By experiment, one obtains for Yb2O2Se (hexagonal La2O3 type, P-3m1, Z = 1) a cell volume of 82 Å³. Measurements on CsBSi2O6 (kirchhoffite, tetragonal, I41/acd, 160 atoms per cell, natural mineral) yield a cell volume of 2190 Å³. Measurements on Mn3N2 (I4/mmm, 10 atoms per cell, powder, XRD Rietveld refinement) yield a cell volume of 109 Å³. By experiment, one obtains for Nd2Te4O11 (C2/c, Z = 4, diffraction) a cell volume of 1030 Å³. Measurements on Ni2Mo3O8 (P63mc, 26 atoms per cell, 15 K, neutron powder diffraction) yield a cell volume of 282 Å³. Measurements on Ca3Ru2O7 (bilayered Ruddlesden-Popper n=2, orthorhombic, Cmc21, 48 atoms per cell, B21ma setting, diffraction) yield a cell volume of 582 Å³. By experiment, one obtains for PbWO4 (scheelite, I41/a, Z = 4, single crystal, x-ray diffraction) a cell volume of 359 Å³. By experiment, one obtains for Nd (α, hP4, P63/mmc, 4 atoms per cell, 298 K) a cell volume of 137 Å³. Measurements on CoO (NaCl type, Fm-3m, Z = 4, 295 K) yield a cell volume of 78 Å³. Measurements on Na3Sb (Na3As type, P63/mmc, 8 atoms per cell) yield a cell volume of 236 Å³. Measurements on Nb6F15 (Im-3m, 42 atoms per cell, X-ray diffraction) yield a cell volume of 549 Å³. Measurements on LaH3CSO7 (P41, Z = 4, 296 K, diffraction) yield a cell volume of 581 Å³.